First-principles data

CeCrS3 (#62)
functional: r²SCAN+U and PBEsol+U
optical permittivity ε_opt: 11.9
ε_0 − ε_∞: 10.7
optical index n: 3.45
optical birefringence: 0.412
normal-incidence reflectivity from ε_∞: 0.303
optical polarizability: 18.3 Å³ per formula unit

Ba4Zr3TiO12 (#123)
functional: HSE06
optical permittivity ε_opt: 4.49
optical index n: 2.12
optical birefringence: 0.005
normal-incidence reflectivity from ε_∞: 0.129
optical polarizability: 36.9 Å³ per formula unit

kesterite Cu2ZnGeSe4
functional: r2SCAN
optical permittivity ε_opt: 11.8
ε_0 − ε_∞: 2.24
optical index n: 3.44
optical birefringence: 0.048
normal-incidence reflectivity from ε_∞: 0.302
optical polarizability: 32.6 Å³ per formula unit

Sr3SiO (#74)
functional: HSE06
optical permittivity ε_opt: 11.1
optical index n: 3.33
optical birefringence: 0.083
normal-incidence reflectivity from ε_∞: 0.290
optical polarizability: 23.3 Å³ per formula unit

V2Mo3O14 (#33)
functional: r²SCAN+U
optical permittivity ε_opt: 5.24
lowest optic-mode frequency ω_opt,min: 31 1/cm
max. Gamma-point phonon frequency (incl. LO/TO splitting): 1035 1/cm
greatest of the three principal refractive indices: 2.32
largest principal Born effective charge of Mo: 8.72 e

BaMnFeF7 (P21/c)
functional: r²SCAN+U and HSE06
optical permittivity ε_opt: 2.51
ε_0 − ε_∞: 8.20
optical index n: 1.58
optical birefringence: 0.021
normal-incidence reflectivity from ε_∞: 0.051
optical polarizability: 11.0 Å³ per formula unit

BaZnTe2O7 (#40)
functional: r2SCAN
optical permittivity ε_opt: 3.98
ε_0 − ε_∞: 10.5
optical index n: 1.99
optical birefringence: 0.222
normal-incidence reflectivity from ε_∞: 0.110
optical polarizability: 18.6 Å³ per formula unit

Ga3O3(PO4) (#160)
functional: HSE06
optical permittivity ε_opt: 3.09
optical index n: 1.76
optical birefringence: 0.013
normal-incidence reflectivity from ε_∞: 0.076
optical polarizability: 11.9 Å³ per formula unit

YVO4 (I41/amd), on the r2SCAN+D4 structure
functional: r2SCAN
optical permittivity ε_opt: 3.97

BiNi2ScO6 (R3)
functional: HSE06
optical permittivity ε_opt: 4.96
optical index n: 2.23
optical birefringence: 0.053
normal-incidence reflectivity from ε_∞: 0.145
optical polarizability: 15.4 Å³ per formula unit

PtSi3P2 (P1)
functional: r2SCAN
optical permittivity ε_opt: 16.3
ε_0 − ε_∞: 1.88
optical index n: 4.04
optical birefringence: 0.218
normal-incidence reflectivity from ε_∞: 0.364
optical polarizability: 20.5 Å³ per formula unit

olivine-type Mg2SiS4 (Pnma)
functional: HSE06
optical permittivity ε_opt: 4.54
optical index n: 2.13
optical birefringence: 0.098
normal-incidence reflectivity from ε_∞: 0.131
optical polarizability: 18.1 Å³ per formula unit

YAg(SO4)2 (#11)
functional: HSE06
optical permittivity ε_opt: 2.74
optical index n: 1.66
optical birefringence: 0.054
normal-incidence reflectivity from ε_∞: 0.061
optical polarizability: 14.0 Å³ per formula unit

perovskite NaMnF3
functional: r²SCAN+U and HSE06
optical permittivity ε_opt: 2.11
optical index n: 1.45
optical birefringence: 0.002
normal-incidence reflectivity from ε_∞: 0.034
optical polarizability: 4.08 Å³ per formula unit
highest infrared-active longitudinal optical mode frequency: 501 1/cm
experimental value: refractive index = 1.425 (powder, at 589 nm, grain immersion in white light)

Zn4B2S6O25 (#147)
functional: r2SCAN
optical permittivity ε_opt: 2.73
ε_0 − ε_∞: 4.61
optical index n: 1.65
optical birefringence: 0.008
normal-incidence reflectivity from ε_∞: 0.060
optical polarizability: 36.3 Å³ per formula unit

MgWO4 (#60)
functional: HSE06
optical permittivity ε_opt: 3.97
optical index n: 1.99
optical birefringence: 0.114
normal-incidence reflectivity from ε_∞: 0.110
optical polarizability: 7.95 Å³ per formula unit
experimental value: MgWO4 (P2/c): refractive index = 2.0478 (at 633 nm, middle principal value, prism coupler)